Computed values

Calculations on Tl3Sc(PO4)2 (P-3m1) with r²SCAN yield a hole mass (in the ab plane) of 6.6 m_e and a hole mass (along c) of 3.8 m_e.
With r2SCAN+rVV10, we obtain for ordered Ba1.5Ca0.5Pd (C2/m, #12) (remark: metallic, and in good metals electrons carry most of the heat) a bulk over shear modulus of 2.32, a longitudinal sound speed of 2.29 km/s, a transverse sound speed of 1.20 km/s, a mean sound speed of 1.34 km/s, a Debye temperature of 116 K and a minimum lattice thermal conductivity of 0.22 W/(m K).
With r²SCAN, we obtain for Mg3Ag2Zn4 (C2/m, #12) a colour CIELAB (L*) of 89, a colour CIELAB (a*) of 1, a colour CIELAB (b*) of -3 and a colour CIELAB (C*) of 3.
With r²SCAN, we obtain for Sc4BiSb3Se4 (I4mm, #107) a formation energy of -1.23 eV/atom.
With r²SCAN, we obtain for CsAg2AuS2 (C2/c, #15) a hole mass (harmonic mean over directions) of 0.576 m_e.
With HSE, we obtain for NaCl-type barium monotelluride a volume of 43.7 Å³/atom. As measured, it has a volume of 42.62 Å³/atom (diffraction).
With SevenNet-l3i5 (machine-learned potential), we obtain for the neutral calcium self-interstitial in Ca2ZrSnN4 (P2/m, #10) (32-atom cell, from the pure elements) a formation energy of 5.46 eV.
Calculations on ZrAuZn3 (P21/m, #11) with r²SCAN yield a states at the Fermi level per eV per atom of its element (Zr 4d) of 1.00, a states at the Fermi level per eV per atom of its element (Au 5d) of 0.056 and a states at the Fermi level per eV per atom of its element (Zn 3d) of 0.010.
With r2SCAN+rVV10, we obtain for ferroelectric orthorhombic HfO2(100) with an orthorhombic HfSi(210) overlayer a shortest distance across of 2.07 Å and an interface dipole of -0.42 eV.
With r²SCAN, we obtain for HfPd12In3 (P4/mmm, #123) a formation energy of -0.59 eV/atom.
Calculations on Cu3Mg2SbO6 (R-3c, #167) with r²SCAN yield a bulk modulus of 131 GPa.
Calculations on SnTe5 (C2/m, #12) with HSE yield a theoretical band gap of 0.00 eV.
Calculations on FeAs2O (Pmc21, #26) with r2SCAN+rVV10 (remark: has imaginary modes) yield a most imaginary phonon frequency of -14 cm-1, a highest phonon frequency of 568 cm-1 and a highest longitudinal phonon frequency at gamma of 568 cm-1.
Calculations on CuSnTeO6 (C2/c) with r²SCAN yield a distance to the next valence band of its spin of 0.00 eV.
Calculations on SrBi (C2/m, #12) with r2SCAN+rVV10 yield a states at the Fermi level of 0.21 per eV per atom.
With r2SCAN+rVV10 with HSE06 band edges, we obtain for F on S's site in BaS3 (P-421m) (site 4e at 0.18 0.68 0.48) a zero phonon line (electron capture at charge 0) of 1.60 eV, a relaxation energy (electron capture at charge 0) of 0.46 eV, a mean phonon energy (electron capture at charge 0) of 34 meV, a lower bound on the Huang Rhys factor (electron capture at charge 0) of 13.6, a classical barrier to nonradiative capture (electron capture at charge 0) of 0.70 eV and an emission peak if radiative (electron capture at charge 0) of 1.14 eV.
With r2SCAN+U, we obtain for LiTi2O4 (P2/m) a resistivity times mean free path along worst axis of 386 ×10⁻¹⁶ Ω m² and a spin polarisation of current of 23 %.
Calculations on ZnAu (R-3m, #166) (1 + 1 superlattice) with GGA-PBEsol yield a volume of 15.6 Å³/atom. Experimentally, ZnAu (Pm-3m) has a volume of 15.58 Å³/atom (diffraction).
With r²SCAN, we obtain for SrAgAl2 (Cmcm, #63) an interband ε2 (3 eV) of 13 and an interband ε2 (5 eV) of 3.7.
Calculations on C17H18FeO (P1) with r2SCAN+rVV10 yield an electron density of states mass of 9.7 m_e, an effective density of conduction states at 300 K of 7.6e+20 per cm³, a distance to the next conduction band of 0.29 eV, a hole density of states mass of 25 m_e, an effective density of valence states at 300 K of 3.1e+21 per cm³ and a distance to the next valence band of 0.01 eV.
With r2SCAN + SOC, we obtain for electrons in Y(SeO4)F (C2/m) a highest power factor over relaxation time (300 K) of 8.6 ×10¹⁰ W/(m K² s), a highest power factor over relaxation time (600 K) of 22 ×10¹⁰ W/(m K² s) and a highest power factor over relaxation time (900 K) of 30 ×10¹⁰ W/(m K² s).
Calculations on NbZrC (P3m1, #156) with GGA-PBEsol yield a volume of 15.0 Å³/atom.
Calculations on V11Ru (Immm, #71) with r²SCAN yield a permittivity at 633 nm (ε1) of 2.4 and a permittivity at 633 nm (ε2) of 27.
With r2SCAN+rVV10, we obtain for the (11-1) surface of CuGe2As3 (Cc) a surface energy of 0.86 J/m2.
With HSE06 + SOC, we obtain for p-type carriers in PtCr2O8 (C2/m, #12) a Seebeck coefficient at 300 K (doping 1e+18 per cm³) of 700 μV/K, a Seebeck coefficient at 300 K (doping 1e+19 per cm³) of 501 μV/K, a Seebeck coefficient at 300 K (doping 1e+20 per cm³) of 303 μV/K and a Seebeck coefficient at 300 K (doping 1e+21 per cm³) of 113 μV/K.
Calculations on NbRu2Fe (P4/mmm, #123) with GGA-PBEsol yield a magnetic moment of 1.02 μB/atom.
With DFT-LDA, we obtain for ScZn2 (P-62m, #189) a density of states within about 0.4 eV of the Fermi level of 0.566 states/eV per atom.
With r2SCAN with HSE06 band edges, we obtain for C vacancy in Mg2C3 (Pnnm) (site 4g at 0.21 0.88 0, in the growth that favours it most) a formation energy with Fermi level at valence band top (charge +2) of -0.03 eV, a formation energy with Fermi level at valence band top (charge +1) of 0.85 eV, a formation energy with Fermi level at valence band top (charge 0) of 2.01 eV, a formation energy with Fermi level at valence band top (charge -1) of 4.48 eV and a formation energy with Fermi level at valence band top (charge -2) of 7.32 eV.
Calculations on Mn2Pd4GaSb (P4/mmm, #123) with Meep, on r2SCAN yield a contrast of the mask's dense lines of 96.0 % and a mask's difference in best focus between two pitches of 6.3 nm.
Calculations on Cr3B7O13Br (F-43c) with r2SCAN+U yield a magnetic moment of 0.00 μB/atom.
Calculations on TaNb6Cd7 (Amm2, #38) with r²SCAN yield a volume of 19.9 Å³/atom.
Calculations on Hf2V3Mn (R-3m, #166) with r²SCAN yield a colour CIELAB (L*) of 83, a colour CIELAB (a*) of 1, a colour CIELAB (b*) of 5 and a colour CIELAB (C*) of 5.